First-principles data

formula	symmetry	method	remark	bulk modulus [GPa]	experiment
IrIn2	P4/mmm	SevenNet-l3i5 (machine-learned potential)	doubtful: it relaxed to a cell whose proportions differ from the given one's by over 8%	85	-
CuMnTeO6	Pc	r²SCAN	-	197	-
Sc2SbTe	R-3m	r²SCAN+rVV10	-	70	-
tetragonal GaRh₉W₂	P4/mmm, tetragonal	r²SCAN	-	276	-
cubic RhW₂Ta	Fm-3m, cubic	PET-OMat-S (machine-learned potential)	-	230	-
tetragonal Pt₄Pd₂Mg₂B	I4/mmm, tetragonal	r²SCAN	-	186	-
monoclinic TiHf₂ScP₄	P2/m, monoclinic	r²SCAN	-	123	-
hexagonal Rh₃Sm₇	P6₃mc, hexagonal	r²SCAN	-	53	-
rhombohedral AuPt₂Sc₄	R-3m, rhombohedral	r²SCAN	-	113	-
rhombohedral AgSr₃SbO₆	R-3c, rhombohedral	r²SCAN	-	102	-
monoclinic MnBeF₆	Cc, monoclinic	r²SCAN	-	22	-
C3H9AlCl2OSi	P21/c	r²SCAN+rVV10	-	8	-
cubic aluminum nitride	F-43m, cubic	AFQMC	-	203	AlN (wurtzite, P63mc): bulk modulus 210 GPa (300 K)
Sr2Pd2Zn3	C2/m	r²SCAN	-	58	-
cubic Ru₇U₄B₆	Im-3m, cubic	r²SCAN	-	221	-
monoclinic Ti₅ScN₆	C2/m, monoclinic	r²SCAN+rVV10	-	286	-
B2 CoFe	Pm-3m, cubic	r²SCAN	-	201	bulk modulus 188 GPa (300 K)
tetragonal Zn₂Pt₃Ta	P4/mmm, tetragonal	r²SCAN	-	211	-
CaGd4O7	P-1	r²SCAN	-	132	-
rhombohedral Al₄AuSrGe₂	R-3m, rhombohedral	r²SCAN	-	74	-
Mg6SSe5	P31m	PBEsol	-	50	-
cubic PbCo₂Fe	Fm-3m, cubic	PBEsol	-	161	-
VPd5Au4	P4/mmm	r²SCAN	-	169	-
cubic BiDyBa₂O₆	Fm-3m, cubic	r²SCAN	-	131	-